First-principles data

According to hybrid DFT (HSE06), Sb4Se3 (R-3m) has a calculated band gap of 0.00 eV.
At the r2SCAN+rVV10 level, BiIn2S4 (P4/nnc) shows a calculated band gap of 2.29 eV.
At the hybrid DFT (HSE06) level, Cs2NaSmF6 (Fm-3m) (remark: 4f levels left out) shows a calculated band gap of 9.09 eV.
At the DFT (r2SCAN) level, MgO3Se (Pnma) shows a calculated band gap of 5.09 eV.
At the r2SCANh level, rock-salt PbSe (Fm-3m) shows a calculated band gap of 1.02 eV. As measured, it has a band gap of 0.27 eV (powder, diffuse reflectance).
At the hybrid DFT (HSE06) level, C16H17NO5 (P-1) shows a calculated band gap of 3.53 eV.
At the r2SCAN+D3(BJ) level, CS2 (Cmce) (+4.5% biaxial strain in (010), no Poisson relaxation) shows a calculated band gap of 3.47 eV.
At the hybrid DFT (HSE06) level, MgO3Zn2 (I4/mmm) shows a calculated band gap of 3.38 eV. In the lab, MgO3Zn2 (alloy, P63mc) shows a band gap of 3.99 eV (film, optical transmission).
At the DFT (r2SCAN) level, BaPt2Zn5 (Immm) shows a calculated band gap of 0.00 eV.
According to hybrid DFT (HSE06), IrO8P2Tl (C2/m) has a calculated band gap of 1.23 eV.
At the r2SCAN0 level, C2CuN3 (Pnma) (at 12 gigapascals) shows a calculated band gap of 4.01 eV.
At the r2SCAN+rVV10 level, As3GaIn4Sb2 (R3m) shows a calculated band gap of 0.00 eV.
At the hybrid DFT (HSE06) level, Cs2Na2SeTe (P4mm) shows a calculated band gap of 2.83 eV.
At the HISS level, GeIn2Te (I-42d) shows a calculated band gap of 0.79 eV.
According to hybrid DFT (HSE06), Fr2Rh3Se4 (Fmmm) has a calculated band gap of 1.55 eV.
According to hybrid DFT (HSE06), C10H18N8S2 (C2/c) has a calculated band gap of 4.95 eV.